Computed values

Task: estimate the HSE06 result for LT-PtTiGe (+1% uniaxial deformation along [111]).
Answer: theoretical energy band gap 1.6 eV

Task: estimate the PBEsol result for CdRhSr<sub>2</sub>N in P4/mmm (with the lattice vectors of Sr<sub>2</sub>RhZnN).
Answer: theoretical energy band gap 0.0 eV

Q: What does HSE06+D3 give for C<sub>22</sub>F<sub>14</sub> in C2/m (at a pressure of 2 GPa)?
A: The theoretical energy band gap is 3.0 eV.
Measurements on C22F14 (P21/c) find a band gap of 2.5 eV (film, 10 nm).

Task: estimate the r2SCAN result for Ca2Zn3Sn in Fmmm.
Answer: theoretical energy band gap 0.0 eV

Q: What does HSE06+D3 give for GeClF<sub>3</sub> in Cmc2<sub>1</sub> (at a pressure of 3 GPa)?
A: The theoretical energy band gap is 6.2 eV.

Task: estimate the HSE06 result for SnAg<sub>2</sub>Ca in Fm-3m.
Answer: theoretical energy band gap 0.0 eV

Task: estimate the HSE06 result for BaB4S7 in Pmn21.
Answer: theoretical energy band gap 3.8 eV

Task: estimate the HSE06 result for Pr<sub>2</sub>SiO<sub>4</sub>CN<sub>2</sub> in P-1 (remark: 4f levels left out).
Answer: theoretical energy band gap 5.1 eV

Q: What does revTPSS give for Hg<sub>5</sub>Cd<sub>3</sub>O<sub>8</sub> in P1?
A: The theoretical energy band gap is 0.7 eV.

Q: What does r2SCAN give for MoP in Pnma?
A: The theoretical energy band gap is 0.0 eV.
In the lab, MoP (P-6m2) shows a band gap of 0 eV (a metal, no gap).

Q: What does r2SCAN give for Hf<sub>3</sub>GeC<sub>2</sub> in P6<sub>3</sub>/mmc?
A: The theoretical energy band gap is 0.0 eV.

Task: estimate the HSE06 result for CsC<sub>2</sub>N<sub>7</sub>O<sub>6</sub> in P-1.
Answer: theoretical energy band gap 3.9 eV